{"formula": "CNNb2Zr2", "sg": "P4mm, no. 99", "xc": "PET-MAD-S 1.6 (machine-learned potential)", "lowest q = 0 optical phonon frequency ν_opt (minus sign if imaginary) [cm^-1]": 115.1}
{"formula": "spinel Al2MgSe4", "xc": "PET-MAD-S 1.6 (machine-learned potential)", "lowest q = 0 optical phonon frequency ν_opt (minus sign if imaginary) [cm^-1]": 91.63, "mean phonon thermal conductivity κph at a temperature of 300 K [W/(m·K)]": 7.350, "mean phonon thermal conductivity κph at room temperature, excluding phonon-isotope scattering [W/(m·K)]": 7.530}
{"formula": "half-Heusler AuScSn", "case": "at 0.5 GPa", "xc": "PBEsol", "lowest q = 0 optical phonon frequency ν_opt (minus sign if imaginary) [cm^-1]": 154.5, "mean phonon thermal conductivity κph at a temperature of 300 K [W/(m·K)]": 11.59, "mean phonon thermal conductivity κph at room temperature, excluding phonon-isotope scattering [W/(m·K)]": 11.71, "lab value": "AuScSn (F-43m) at ambient pressure: thermal conductivity = 11 W/(m K) (polycrystal, 295 K, less the electrons' part, flash diffusivity with Dulong-Petit heat capacity)"}
{"formula": "NTi", "case": "+1.6% uniaxial strain along [111]", "xc": "MEAM (force field)", "lowest q = 0 optical phonon frequency ν_opt (minus sign if imaginary) [cm^-1]": 537.4}
{"formula": "CHfPTi", "sg": "P4/mmm, no. 123", "xc": "r2SCAN", "lowest q = 0 optical phonon frequency ν_opt (minus sign if imaginary) [cm^-1]": -117.0}
{"formula": "CaC2-type C2Y", "case": "+1.5% shear strain between [001] and [100]", "xc": "PBEsol", "lowest q = 0 optical phonon frequency ν_opt (minus sign if imaginary) [cm^-1]": 339.9}
{"formula": "AlKSi", "sg": "F-43m, no. 216", "xc": "PBEsol", "lowest q = 0 optical phonon frequency ν_opt (minus sign if imaginary) [cm^-1]": 225.8}
{"formula": "β1-Ni3Si", "case": "+1.6% uniaxial strain along [111], other dimensions held", "xc": "PET-MAD-S 1.6 (machine-learned potential)", "lowest q = 0 optical phonon frequency ν_opt (minus sign if imaginary) [cm^-1]": 196.4}
{"formula": "Ge2MoSi2Ti", "sg": "F222, no. 22", "xc": "PET-MAD-S 1.6 (machine-learned potential)", "lowest q = 0 optical phonon frequency ν_opt (minus sign if imaginary) [cm^-1]": 127.1}
{"formula": "TiW4", "sg": "R-3m, no. 166", "xc": "PBEsol", "lowest q = 0 optical phonon frequency ν_opt (minus sign if imaginary) [cm^-1]": 158.3, "300 K lattice-scattering resistivity in the basal plane [μΩ·cm]": 5.180, "e-ph resistivity at room temperature (I ∥ c) [μΩ·cm]": 7.202, "λ": 0.160, "electron mean free path λ (300 K) [nm]": 22.00}
{"formula": "AlTaTiW", "sg": "F-43m, no. 216", "xc": "PBE", "lowest q = 0 optical phonon frequency ν_opt (minus sign if imaginary) [cm^-1]": 131.0}
{"formula": "α-quartz SiO2", "sg": "P3121", "case": "+2.4% uniaxial strain along [0001]", "xc": "PBEsol", "lowest q = 0 optical phonon frequency ν_opt (minus sign if imaginary) [cm^-1]": 115.5, "mean phonon thermal conductivity κph at a temperature of 300 K [W/(m·K)]": 4.198, "lattice thermal conductivity κ⊥ (normal to c) at room temperature [W/(m·K)]": 3.404, "lattice contribution to the c-axis thermal conductivity at room temperature [W/(m·K)]": 5.785, "mean phonon thermal conductivity κph at room temperature, excluding phonon-isotope scattering [W/(m·K)]": 4.206, "lab value": "unstrained SiO2 (quartz, P3121): thermal conductivity = 7.5 W/(m K) (298 K), thermal conductivity = 6.19 W/(m K) (in the basal plane, 323 K), thermal conductivity = 12 W/(m K) (along c, 323 K)"}